Calculated properties

When Mg3PbSe4 (Pm-3m) is calculated with PBEsol, the volume is 22.8 Å³/atom.
When Rb₂Br₃ClF₂ (P4mm, No. 99) is calculated with r2SCAN, the volume is 28.9 Å³/atom.
We ran r2SCAN on NaSn3Ge2 (P-421m) and found that its volume is 25.9 Å³/atom.
We ran LDA on cubic perovskite CsCdF3 (Pm-3m) and found that its volume is 16.8 Å³/atom.
We ran r²SCAN+rVV10 on MgGa₂Se₄ (P-3m1, No. 164) and found that its volume is 24.0 Å³/atom.
We ran PBEsol on ordered Sc₀.₅In₀.₂₅Ga₀.₂₅N (Cmmm, No. 65) and found that its volume is 11.1 Å³/atom.
We ran r2SCAN on Hf₂IrGe (Cm, No. 8) and found that its volume is 18.4 Å³/atom.
When CdSO₄ (I-4, No. 82) is calculated with PBEsol, the volume is 17.8 Å³/atom. As measured, CdSO4 (Pmn21) has a volume of 12.12 Å³/atom (diffraction).
When layered LiCoO₂ (R-3m, No. 166) (at 5 GPa) is calculated with PBE, the volume is 8.0 Å³/atom. Experiment gives LiCoO2 (R-3m) at ambient pressure a volume of 8.04 Å³/atom (298 K, diffraction).
When KAg₂NbS₄ (I-42m, No. 121) is calculated with HSEsol, the volume is 24.6 Å³/atom.
When calcite CaCO₃ (under uniaxial strain of +1.5% in the [0001] direction) is calculated with PBEsol, the volume is 12.3 Å³/atom. When unstrained CaCO3 (R-3c) is measured, the volume is 12.27 Å³/atom (diffraction).
When TaNbN (P4/nmm, No. 129) is calculated with PET-OMAD-S (machine-learned potential), the volume is 12.9 Å³/atom.
When LiBaBr₃ (Ama2, No. 40) is calculated with r²SCAN+rVV10, the volume is 28.8 Å³/atom.
We ran r²SCAN+rVV10 on KPaCl6 (F-43m) and found that its volume is 32.7 Å³/atom.
When LiPt2In (I4/mmm) is calculated with r2SCAN, the volume is 15.5 Å³/atom.
When O3-NaCoO₂ (R-3m, No. 166) is calculated with PBE, the volume is 9.8 Å³/atom.
When BaYAgS3 (C2/m) is calculated with r2SCAN, the volume is 24.8 Å³/atom.
We ran r²SCAN+rVV10 on MoO2F (P4/mmm) and found that its volume is 14.3 Å³/atom.
We ran PBEsol on LiCaFeAs₂ (P4/nmm, No. 129) and found that its volume is 16.8 Å³/atom.
We ran r2SCAN on Y₂ScGe₂ (Immm, No. 71) and found that its volume is 23.2 Å³/atom.
When K3MnO3I (P63/m) is calculated with r2SCAN, the volume is 23.9 Å³/atom.
We ran PBEsol on RuNbN (P4/nmm, No. 129) and found that its volume is 12.4 Å³/atom.
When zinc-blende BeS is calculated with PBEsol, the volume is 14.2 Å³/atom.
We ran r²SCAN+rVV10 on KPbHS₂ (Cm, No. 8) and found that its volume is 24.2 Å³/atom.
We ran r²SCAN+rVV10 on ZnHfN₂ (P3m1, No. 156) and found that its volume is 11.9 Å³/atom.
When PaTiSe₄ (P2/m, No. 10) is calculated with r²SCAN+rVV10, the volume is 26.5 Å³/atom.
When Cu (Fm-3m, No. 225) ((001) plane strained biaxially by +0.75%) is calculated with MEAM (force field), the volume is 11.8 Å³/atom. Experimentally, unstrained Cu (Fm-3m) has a volume of 11.58 Å³/atom (diffraction).
We ran r2SCAN on monoclinic ScOF and found that its volume is 11.4 Å³/atom. Experimentally, ScOF (P21/c) has a volume of 11.46 Å³/atom (diffraction).
When Fr₂CoO₃ (Cmcm, No. 63) is calculated with r²SCAN+U, the volume is 23.6 Å³/atom.
We ran PBEsol on B32 LiAl (at 5 GPa) and found that its volume is 14.5 Å³/atom.
When K₄SrU₃O₁₂ (Im-3m, No. 229) is calculated with r2SCAN, the volume is 16.5 Å³/atom. In the lab, it shows a volume of 16.23 Å³/atom (diffraction).
We ran LDA on niggliite (PtSn) and found that its volume is 19.8 Å³/atom. Measurements on PtSn (P63/mmc) find a volume of 19.91 Å³/atom (diffraction).